{"formula": "trigonal VSn2S5Se", "sg": "No. 156", "xc": "rev-vdW-DF2", "atomic volume [Å3/atom]": 21.7}
{"formula": "tetragonal Ca2Pd5Zn2Ga", "sg": "No. 127", "xc": "DFT-r2SCAN", "atomic volume [Å3/atom]": 17.1}
{"formula": "trigonal Tl2S", "sg": "No. 164", "xc": "HSE06+D3", "atomic volume [Å3/atom]": 29.0, "measured": "volume 28.71 Å³/atom (diffraction)"}
{"formula": "ScAlTe2", "sg": "P-3m1", "case": "4 + 4 superlattice", "xc": "mBEEF", "atomic volume [Å3/atom]": 25.5}
{"formula": "triclinic LiBaHg2F8", "sg": "No. 2", "xc": "DFT-r2SCAN", "atomic volume [Å3/atom]": 15.6}
{"formula": "NaCl-type AlP", "xc": "PET-OMAD-S (machine-learned potential)", "atomic volume [Å3/atom]": 15.9}
{"formula": "monoclinic Ga3AlSb2PN", "sg": "No. 6", "xc": "DFT-PBEsol", "atomic volume [Å3/atom]": 20.6}
{"formula": "layered perovskite KLaTiO4", "xc": "DFT-r2SCAN", "atomic volume [Å3/atom]": 14.2, "measured": "volume 14.20 Å³/atom (298 K, diffraction)"}
{"formula": "Si3Ge5", "sg": "P-43m", "xc": "Tersoff (force field)", "atomic volume [Å3/atom]": 21.6}
{"formula": "tetragonal CaY4Cu4Zn", "sg": "No. 83", "xc": "DFT-r2SCAN", "atomic volume [Å3/atom]": 21.4}
{"formula": "orthorhombic Rb8Sb2S", "sg": "No. 71", "xc": "r2SCAN+rVV10", "atomic volume [Å3/atom]": 41.8}
{"formula": "Ba2MgB6O12", "sg": "R-3", "xc": "DFT-r2SCAN", "atomic volume [Å3/atom]": 11.4, "measured": "volume 11.57 Å³/atom (293 K, diffraction)"}
{"formula": "Lu2Cu2MgS5", "sg": "Cmcm", "xc": "r2SCAN+rVV10", "atomic volume [Å3/atom]": 17.8}
{"formula": "tetragonal Mn2NiAl3", "sg": "No. 123", "xc": "DFT-PBEsol", "atomic volume [Å3/atom]": 12.3}
{"formula": "CdCN2", "sg": "R-3m", "case": "-2.4% biaxial strain in the (0001) plane", "xc": "DFT-HSE06", "atomic volume [Å3/atom]": 13.0, "measured": "unstrained CdCN2 (R-3m): volume 13.10 Å³/atom (diffraction)"}
{"formula": "rhombohedral K4Pa3PuTe8", "sg": "No. 166", "xc": "r2SCAN+rVV10", "atomic volume [Å3/atom]": 35.8}
{"formula": "trigonal CsScThBTe2", "sg": "No. 156", "xc": "DFT-r2SCAN", "atomic volume [Å3/atom]": 30.9}
{"formula": "KSc12Mg12B42", "sg": "P-62m", "xc": "r2SCAN+rVV10", "atomic volume [Å3/atom]": 11.8}
{"formula": "orthorhombic Hf2Ti3Sn", "sg": "No. 69", "xc": "DFT-r2SCAN", "atomic volume [Å3/atom]": 19.7}
{"formula": "orthorhombic LiCaSb", "sg": "No. 62", "xc": "DFT-r2SCAN", "atomic volume [Å3/atom]": 24.6}
{"formula": "orthorhombic HfGe", "sg": "No. 62", "xc": "r2SCAN+D3(BJ)", "atomic volume [Å3/atom]": 17.9}
{"formula": "hexagonal Tl3Ga9O2S13", "sg": "No. 174", "xc": "DFT-r2SCAN", "atomic volume [Å3/atom]": 22.2}
{"formula": "hexagonal Sc3Sn", "sg": "No. 194", "xc": "DFT-PBEsol", "atomic volume [Å3/atom]": 22.0}
{"formula": "orthorhombic Ba2PdCuP2", "sg": "No. 38", "xc": "DFT (LDA)", "atomic volume [Å3/atom]": 22.6}